Computed values

According to PET-OMAD-S (machine-learned potential), antifluorite Mg2Si has a mean linear expansion coefficient α at room temperature of 13.37 ppm/K, an average Grüneisen parameter at room temperature of 1.178, a constant-pressure heat capacity at room temperature of 68.55 J/(mol K) and an entropy (298.15 K) of 77.19 J/(mol K). When it is measured, the linear thermal expansion coefficient is 14.8 10⁻⁶/K (CaF2 type), the Grüneisen parameter is 1.32 (high-temperature value, thermal expansion), the heat capacity is 67.84 J/(mol K) (C1, 298 K) and the standard entropy is 81.6 J/(mol K) (298 K).
According to PBEsol, ZnCdTe2 in P-4m2 has a mean linear expansion coefficient α at room temperature of 6.744 ppm/K, an average Grüneisen parameter at room temperature of 0.722, a constant-pressure heat capacity at room temperature of 97.20 J/(mol K) and an entropy (298.15 K) of 176.76 J/(mol K).
According to LDA, zinc-blende BeSe in F-43m, #216 (pressure: 8 GPa) has a mean linear expansion coefficient α at room temperature of 4.222 ppm/K, an average Grüneisen parameter at room temperature of 0.710, a constant-pressure heat capacity at room temperature of 37.28 J/(mol K) and an entropy (298.15 K) of 40.18 J/(mol K).
According to PET-OMAD-S (machine-learned potential), Au3AgMg4Sb4 in P-43m, #215 has a mean linear expansion coefficient α at room temperature of 18.07 ppm/K, an average Grüneisen parameter at room temperature of 2.073, a constant-pressure heat capacity at room temperature of 297.6 J/(mol K) and an entropy (298.15 K) of 484.3 J/(mol K).
According to PBEsol, HfTi3N4 in Pm-3m has a mean linear expansion coefficient α at room temperature of 6.638 ppm/K, an average Grüneisen parameter at room temperature of 1.829, a constant-pressure heat capacity at room temperature of 154.32 J/(mol K) and an entropy (298.15 K) of 137.04 J/(mol K).
According to PET-OMAD-S (machine-learned potential), SiC7 in P-43m, #215 has a mean linear expansion coefficient α at room temperature of 1.996 ppm/K, an average Grüneisen parameter at room temperature of 0.865, a constant-pressure heat capacity at room temperature of 76.368 J/(mol K) and an entropy (298.15 K) of 36.336 J/(mol K).
At the LDA level, ordered Mg0.5Cd0.5O in P4/mmm, #123 shows a mean linear expansion coefficient α at room temperature of 14.83 ppm/K, an average Grüneisen parameter at room temperature of 2.337, a constant-pressure heat capacity at room temperature of 43.78 J/(mol K) and an entropy (298.15 K) of 47.82 J/(mol K).
According to PBEsol, Cd3ZnLi4As4 in P-43m, #215 has a mean linear expansion coefficient α at room temperature of 16.20 ppm/K, an average Grüneisen parameter at room temperature of 1.337, a constant-pressure heat capacity at room temperature of 283.3 J/(mol K) and an entropy (298.15 K) of 400.3 J/(mol K).
According to LDA, WV in Pm-3m, #221 has a mean linear expansion coefficient α at room temperature of 5.552 ppm/K, an average Grüneisen parameter at room temperature of 1.665, a constant-pressure heat capacity at room temperature of 46.88 J/(mol K) and an entropy (298.15 K) of 56.52 J/(mol K).
According to PET-OMAD-S (machine-learned potential), Pd3NiSc4Sb4 in P-43m, #215 has a mean linear expansion coefficient α at room temperature of 10.29 ppm/K, an average Grüneisen parameter at room temperature of 1.648, a constant-pressure heat capacity at room temperature of 287.4 J/(mol K) and an entropy (298.15 K) of 403.1 J/(mol K).
At the PBEsol level, TaZr2B6 in R-3m, #166 shows a mean linear expansion coefficient α at room temperature of 4.943 ppm/K, an average Grüneisen parameter at room temperature of 1.460, a constant-pressure heat capacity at room temperature of 146.07 J/(mol K) and an entropy (298.15 K) of 115.02 J/(mol K).
At the PET-OMAD-S (machine-learned potential) level, fcc Sr shows a mean linear expansion coefficient α at room temperature of 23.62 ppm/K, an average Grüneisen parameter at room temperature of 1.046, a constant-pressure heat capacity at room temperature of 25.25 J/(mol K) and an entropy (298.15 K) of 53.62 J/(mol K). Experiment gives it a linear thermal expansion coefficient of 22.5 10⁻⁶/K (298 K, CRC Handbook value), a Grüneisen parameter of 1.1 (fcc, 293 K), a heat capacity of 26.4 J/(mol K) (α, 300 K) and a standard entropy of 55 J/(mol K) (298.15 K, evaluated compilation).